Simulation summary

Calculations on SrVO3 [P63/mmc] with DFT (r2SCAN) yield a shear elastic modulus of 72 GPa and a Young's modulus of 186 GPa. In experiments on SrVO3 (Pm-3m), the shear modulus is 90 GPa and the Young's modulus is 224 GPa.
With DFT (r2SCAN), we obtain for Sc2CoZn [Cmcm] a shear elastic modulus of 54.4 GPa, a Young's modulus of 135 GPa, a Poisson's ratio of 0.24, a density of 5.18 g/cm3, a B of 87.4 GPa and a universal anisotropy index A^U of 0.31.